Calculated properties

formula	symmetry	functional	remark	result	measured
CsAgFeCl6	C2	r2SCAN+U+rVV10	-	me* along b 9.9 m_e; effective electron mass in the a direction 24 m_e	-
a-Al0.53Si0.29B0.18O1.645	-	r2SCAN+rVV10	a learned potential made the glass	mass density ρm 2.585 g/cm3; elastic modulus (E) 89.214 GPa; mean coordination of the cations 4.061; average distance between bonded atoms 1.690 Å; energy of formation -2.973 eV/atom	-
Zr6CoPd2	P-62m	r²SCAN	-	Zr 4d projected DOS at the Fermi level (states/eV per Zr atom) 0.90; Co 3d projected DOS at the Fermi level (states/eV per Co atom) 0.44; Pd 4d projected DOS at the Fermi level (states/eV per Pd atom) 0.19	-
InSc2Ni	P4/mmm	GGA-PBEsol	-	density of states N(E) averaged over approximately EF ± 0.2 eV 0.614 states/eV per atom; avg. Fermi velocity vF 4.318 10⁵ m/s	-
L21 Ni2HfAl	-	AM05	-	lattice parameter a 6.018 Å	a = 6.08 Å
KY(TeO3)2	Pnma	HSE	-	formation energy from the elements -1.93 eV/atom	-
β-AlInxGa1−xO3 (x = 0.5)/β-Ga2O3 heterostructure, (001) orientation, at the in-plane lattice constant of β-AlIn0.5Ga0.5O3	-	a dielectric-dependent hybrid + spin-orbit coupling	this method failed a lab check: barrier for holes	valence band offset ΔEv (positive if lower in the second layer) -0.022 eV	-
CsMoCl6	R3m	r2SCAN+U+rVV10	-	mh (∥ ab) 6.8 m_e; c-axis hole effective mass 16 m_e	-